LiPuS2 in R-3m was studied in r²SCAN, where its magnetic polarization J equals 0.68 T. BaAu₄In₂Bi in R3̄m, No. 166 was studied in r²SCAN, where its bulk modulus K equals 63 GPa. Hg2WO4 in C2/c (at 300 K) was studied in r2SCAN+rVV10, where its 100 × F_cubic/F_harmonic at classical thermal displacements equals 15, its percent of heat-carrying phonon scattering due to four-phonon processes equals 17 and its coherences' conductivity κ_C as a percentage of total lattice thermal conductivity equals 7. Within GW (G0W0@HSE06), AgCuHgSnTe₄ in I4̄, No. 82 is found to have a quasiparticle renormalization factor Z at the VBM of 0.72 and a QP weight at the CBM of 0.74. C₅H₉ErN₂O₈ in C222₁, No. 20 was studied in r2SCAN+rVV10, where its average electron effective mass equals 6.10 m_e. Within PBEsol+DMFT, Mn₈Co₁₀NiPd in I4/mmm, No. 139 is found to have a largest long-lived d-shell local moment in the paramagnetic state of 3.101 Bohr magnetons and a largest instantaneous d-electron local moment of 3.367 Bohr magnetons. Within r²SCAN, Cu₆ScO₈Cl in Fm3̄m, No. 225 is found to have a Bader volume averaged over Cu sites of 10.2 Å3, a Bader volume averaged over Sc sites of 8.1 Å3, a Bader volume averaged over Cl sites of 27.7 Å3 and a Bader volume averaged over O sites of 11.0 Å3. NaYZn2F8 in I422 was studied in r2SCAN shifted to the HSE06 gap, where its E_onset (direct absorption, α = 1/μm) equals 8.39 eV, its calculated excess of the optical onset over the energy gap equals 1.27 eV, its E_onset (direct absorption, α = 10/μm) equals 8.79 eV, its α at 589 nm (direct transitions only) equals 0.00 per μm and its limiting efficiency of a 0.5-micrometre-thick solar cell based on the direct absorption spectrum equals 0.0 %. Valence-band holes in chalcopyrite In₀.₅Ga₀.₅P was studied in r2SCAN+SOC, where its maximum PF/τ at 300 K equals 14 ×10¹⁰ W/(m K² s), its maximum PF/τ at 600 K equals 41 ×10¹⁰ W/(m K² s) and its maximum PF/τ at 900 K equals 75 ×10¹⁰ W/(m K² s). In₄AlAs₄Sb in R3m, No. 160 (+2.25% shear strain between [1-100] and [11-20]) was studied in r²SCAN, where its average nearest-neighbor distance equals 2.606 Å, its d_min(In–first shell) equals 2.641 Å and its longest In–X distance (X = first-shell neighbor) equals 2.834 Å. Within SevenNet-l3i5 (machine-learned potential), Cu₂Co₂PtNi in P4/mmm, No. 123 (+0.5% biaxial strain in the (001) plane) (remark: without LO-TO splitting) is found to have a highest Γ-point phonon frequency of 305 cm⁻¹. Sc₄Au₃ in R3̄m, No. 166 was studied in GGA-PBEsol, where its c33 equals 129.8 GPa, its c44 equals 27.86 GPa, its Voigt-Reuss-Hill Poisson ratio ν_VRH equals 0.369, its polycrystalline longitudinal sound velocity equals 3.815 km/s, its shear sound speed (polycrystalline) equals 1.736 km/s and its Θ_D (elastic) equals 212.0 K. ScCoC2 in Amm2 was studied in r²SCAN, where its cell parameter a equals 3.250 Å, its b-axis length equals 4.422 Å, its c-axis lattice parameter equals 5.801 Å, its D_calc equals 5.096 g/cm³, its average nearest-neighbor distance equals 1.776 Å and its average distance d_avg from Sc to the 14 nearest atoms equals 2.629 Å. Within r2SCAN+U, HoCu3Mn4O12 in Im-3 is found to have an asymmetry parameter of the electric field gradient at Mn of 0.00, a magnitude of the Mn quadrupole coupling constant of 10.7 MHz, a highest-frequency Mn NQR line of 3.22 MHz, an oxygen electric field gradient (V_zz) of -7.88 ×10²¹ V/m², an asymmetry parameter of the electric field gradient at O of 0.88 and a magnitude of the O quadrupole coupling constant of 4.88 MHz. Within HSE, the (010) surface of Mn2TiSe4 in Cm (8.7 Å film) is found to have an electronic density of states near the Fermi level (within about 0.2 eV) of 0.156 states/eV per atom, a DOS spin polarization near E_F of 100 % and a maximum local spin moment of 4.590 Bohr magnetons. Within HSE, F on C's site next to a vacancy of C in 4H-SiC in P63mc is found to have a pair binding energy (energy released on pairing) for (F_C-v_C)⁺³ from F_C⁺¹ + v_C⁺² of 0.41 eV, a pair binding energy (energy released on pairing) for (F_C-v_C)⁺² from F_C⁺¹ + v_C⁺¹ of 1.11 eV, a pair binding energy (energy released on pairing) for (F_C-v_C)⁺¹ from F_C⁺¹ + v_C⁰ of 1.62 eV, a pair binding energy (energy released on pairing) for (F_C-v_C)⁰ from F_C⁺¹ + v_C⁻¹ of 2.20 eV and a pair binding energy (energy released on pairing) for (F_C-v_C)⁻¹ from F_C⁺¹ + v_C⁻² of 2.74 eV. CaCoOsO₆ in P312, No. 149 was studied in r2SCAN+U, where its magnitude of the Co quadrupole coupling constant equals 11.6 MHz, its highest-frequency Co NQR line equals 2.44 MHz, its oxygen electric field gradient (V_zz) equals -3.84 ×10²¹ V/m², its asymmetry parameter of the electric field gradient at O equals 0.57, its magnitude of the O quadrupole coupling constant equals 2.38 MHz and its highest-frequency O NQR line equals 0.676 MHz. Within r²SCAN, YRh₆Sb₄ in P6̄m2, No. 187 is found to have an interband contribution to ε_2 at 3 eV of 13 and an interband contribution to ε_2 at 5 eV of 8.9. BaSb2Te4 in Pnma was studied in HSEsol, where its calculated min. direct gap equals 0.79 eV, its calculated E_g (with SOC) equals 0.53 eV, its D_calc equals 6.16 g/cm³ and its decomposition energy ΔE_d (compound minus competing phases) equals 25 meV/atom. Ca₂GeN in Cmcm, No. 63 was studied in r²SCAN, where its 4s orbital population per Ge atom (occupied states) equals 1.7, its normalized first moment of the occupied Ge 4s projected density of states about E_F equals -8.12 eV, its 4p orbital population per Ge atom (occupied states) equals 3.0, its normalized first moment of the occupied Ge 4p projected density of states about E_F equals -2.17 eV, its 2p orbital population per N atom (occupied states) equals 4.8 and its normalized first moment of the occupied N 2p projected density of states about E_F equals -1.30 eV. VSI in P2₁/m, No. 11 was studied in r2SCAN+rVV10, where its V 3d PDOS at E_F (states/eV/V atom) equals 0.46, its S 3p PDOS at E_F (states/eV/S atom) equals 0.13 and its I 5p PDOS at E_F (states/eV/I atom) equals 0.20. Within r²SCAN, Ba₂MgAu₆Al in R3̄m, No. 166 is found to have a volume-normalised absorption cross-section of a small spherical particle in water over 400–700 nm of 25 μm²/μm³ and a volume-normalised absorption cross-section of a small spherical particle in water over 700–1350 nm of 5.5 μm²/μm³. Fe migration by the vacancy mechanism in Fe3Ge in Pm-3m (path: the easiest) was studied in r2SCAN on a learned potential's paths, where its migration energy equals 1.11 eV. A (100)-oriented surface of Zr₄Ru in I4/m, No. 87 (11.7 Å film) was studied in GGA-PBEsol, where its surface energy equals 2.12 J/m^2. brucite Mg(OH)2 in P-3m1 was studied in r2SCANh, where its c33 equals 63.7 GPa, its c44 equals 27.9 GPa and its c66 equals 62.5 GPa. As measured, Mg(OH)2 (P-3m1) has a C33 of 46.3 GPa (brucite, trigonal, single crystal, 300 K, Brillouin scattering) and a C44 of 21.7 GPa (brucite, trigonal, single crystal, 300 K, Brillouin scattering). Hf₂Zr₃VN₆ in P6̄2m, No. 189 was studied in HSEsol, where its calculated band gap equals 0.00 eV. Within r²SCAN, Ca₂HfO₄ in Pbam, No. 55 (remark: without LO-TO splitting) is found to have a highest Γ-point phonon frequency of 665 cm⁻¹. CaAuAl in Pnma, No. 62 was studied in r²SCAN, where its average phonon frequency of the Ca atoms equals 171 cm⁻¹, its average phonon frequency of the Au atoms equals 78 cm⁻¹ and its average phonon frequency of the Al atoms equals 225 cm⁻¹. FeO in P63mc (on the lattice of CoO) was studied in PBEsol+DMFT, where its largest long-lived d-shell local moment in the paramagnetic state equals 3.686 Bohr magnetons and its largest instantaneous d-electron local moment equals 3.731 Bohr magnetons. CaMgS₂ in R3̄m, No. 166 was studied in r2SCAN+rVV10, without spin-orbit coupling, over all directions, where its average electron effective mass equals 0.46 m_e. Within r²SCAN, Sc5Ni4Si6 in Immm is found to have a 3d orbital population per Sc atom (occupied states) of 2.0, a normalized first moment of the occupied Sc 3d projected density of states about E_F of -2.23 eV, a 3d orbital population per Ni atom (occupied states) of 8.9, a normalized first moment of the occupied Ni 3d projected density of states about E_F of -2.37 eV, a 3p orbital population per Si atom (occupied states) of 3.2 and a normalized first moment of the occupied Si 3p projected density of states about E_F of -3.40 eV. Within r²SCAN, cubic YOF in F-43m is found to have a d_NN(Y–F) of 2.33 Å and a d_NN(Y–O) of 2.33 Å.